hybrid DFT (HSE06) gives trigonal Sc$_{3}$As$_{2}$S (space group P$\bar{3}$m1) a ΔE$_{f}$ of -1.8 eV per atom.
DFT (r2SCAN) gives trigonal NaLiRhCl$_{6}$ (space group P$\bar{3}$1c) a ΔE$_{f}$ of -1.3 eV per atom.
r²SCAN+rVV10 gives (H3O)Na3(UO2)2(SeO3)4·H2O (space group P-1) a ΔE$_{f}$ of -1.7 eV per atom.
hybrid DFT (HSE06) predicts that CdHgS2 (space group Cm) has a ΔE$_{f}$ of -0.5 eV per atom.
vdW-DF-cx gives hexagonal YGa$_{2}$ (space group P6/mmm) a ΔE$_{f}$ of -0.7 eV per atom. In the lab, it shows a formation enthalpy of -204.3 kJ/mol (powder, high-temperature direct synthesis calorimetry).
DFT (r2SCAN) gives orthorhombic Nb$_{3}$AlB$_{4}$ (space group Pmmm) a ΔE$_{f}$ of -0.7 eV per atom.
DFT (r2SCAN) gives tetragonal TiWCr (space group I4mm) a ΔE$_{f}$ of 0.1 eV per atom.
PET-OMat-S (machine-learned potential) gives Ca2Pd3Au (space group R-3m) a ΔE$_{f}$ of -0.7 eV per atom.
DFT (r2SCAN) predicts that a random solid solution of Sb$_{1.5}$Nb$_{0.5}$O$_{5}$ (space group C2/c) has a ΔE$_{f}$ of -1.8 eV per atom.
LAK gives half-Heusler NbFeSb a ΔE$_{f}$ of 0.0 eV per atom.
hybrid DFT (HSE06) predicts that tetragonal BaMn$_{2}$P$_{2}$ (space group I4/mmm) has a ΔE$_{f}$ of -1.0 eV per atom.
DFT (r2SCAN) predicts that tetragonal K$_{13}$Sr$_{6}$O$_{6}$ (space group P4/mmm) has a ΔE$_{f}$ of -1.4 eV per atom.